MnPd3O4 (Pm-3n) was studied in r2SCAN+U, where its cell volume per atom equals 11.7 A^3/atom. cooperite (platinous sulfide) (external pressure of 7.5 GPa) was studied in TPSS, where its cell volume per atom equals 17.9 A^3/atom. Experimentally, PtS (P42/mmc) at ambient pressure has a volume of 18.36 Å³/atom (diffraction). Cd1 Mg1 Te3 Zn1 (P3m1, No. 156) was studied in LDA, where its cell volume per atom equals 30.5 A^3/atom. rock-salt lead sulphide (external pressure of 2 GPa) was studied in PBEsol, where its cell volume per atom equals 24.9 A^3/atom. In the lab, PbS (Fm-3m) at ambient pressure shows a volume of 25.98 Å³/atom (200 K, diffraction). Within r2SCAN+rVV10, Mg2Cd2SeS3 (R-3m) is found to have a cell volume per atom of 19.4 A^3/atom. Al1 B1 P2 (P-4m2, No. 115) (under biaxial strain of -0.75% in the (110) plane) was studied in LDA, where its cell volume per atom equals 15.2 A^3/atom. L12 ScGa3 (Pm-3m, No. 221) (under biaxial strain of -2.25% in the (111) plane) was studied in PBE, where its cell volume per atom equals 17.1 A^3/atom. In the lab, unstrained ScGa3 (Pm-3m) shows a volume of 17.17 Å³/atom (diffraction). Within HSEsol, As3 Cs1 K2 Zn3 (Cm, No. 8) is found to have a cell volume per atom of 27.4 A^3/atom. Au1 In2 (Fm-3m, No. 225) (external pressure of 4 GPa) was studied in PBEsol, where its cell volume per atom equals 22.1 A^3/atom. When Au1 In2 (Fm-3m) at ambient pressure is measured, the volume is 22.91 Å³/atom (diffraction). LiAgAl2S4 (Pmn21) was studied in r2SCAN, where its cell volume per atom equals 20.4 A^3/atom. Co3 Ga2 Ge2 (R-3m, No. 166) was studied in r2SCAN, where its cell volume per atom equals 12.7 A^3/atom. Within r2SCAN, Cr1 K1 Mn1 Te2 (I-4m2, No. 119) is found to have a cell volume per atom of 28.9 A^3/atom. aluminium hydride (R-3c, No. 167) (under biaxial strain of +1% in the (10-10) plane) was studied in PBEsol, where its cell volume per atom equals 8.0 A^3/atom. Measurements on unstrained AlH3 (Pnnm) find a volume of 9.52 Å³/atom (293 K, diffraction). RuIrGaGe2 (P-4c2) was studied in r2SCAN, where its cell volume per atom equals 15.4 A^3/atom. ordered Zn0.25Hg0.75Se (P-43m, No. 215) was studied in revPBE+D3, where its cell volume per atom equals 26.6 A^3/atom. Ga3 Sc1 Zn2 (P-3m1, No. 164) was studied in r2SCAN, where its cell volume per atom equals 16.2 A^3/atom.